Simulation summary

Sc₃Zr₂N₄ (C2/m); r2SCAN; volume 13.1 Å³ per atom
Sn2SO3 (R-3m); MACE-MPA-0 (machine-learned potential); volume 17.1 Å³ per atom
spinel LiTi₂O₄; BLYP; volume 11.1 Å³ per atom; vs measured: volume 10.55 Å³/atom (diffraction)
zinc telluride; PBEsol; volume 27.9 Å³ per atom; vs measured: volume 28.08 Å³/atom (diffraction)